With PET-OMAD-S (machine-learned potential), we obtain for rock-salt sodium fluoride (NaF) (space group Fm3̄m, #225) a mean linear thermal expansivity at 300 K of 35.09 ppm/°C, a thermodynamic Grüneisen parameter γth at 300 K of 1.626, a constant-pressure heat capacity (Cp) at 300 K of 47.72 J/(mol K) and an absolute entropy at 298.15 K of 52.40 J/(mol K). In the lab, it shows a linear thermal expansion coefficient of 31.7 10⁻⁶/K (300 K), a Grüneisen parameter of 1.51 (NaCl structure, from thermal data), a heat capacity of 46.82 J/(mol K) (rock salt (B1), 298 K) and a standard entropy of 12.3 cal/(mol K) (298 K).